Values from experiment

composition & method & conventional cell volume [Å³] \\
\hline
C5HIOS (P21/c, 36 atoms per cell, 93 K, diffraction) & experiment & 589.4 \\
Hg2Ru2O7 (Fd-3m, Z = 8, 293 K, diffraction) & experiment & 1062 \\
YbNi2 (cubic Laves phase C15, Fd-3m, 24 atoms per cell, 300 K, powder XRD) & experiment & 357.4 \\
W6Fe7 (D8_5, R-3m, hexagonal axes, Z = 3) & experiment & 508.1 \\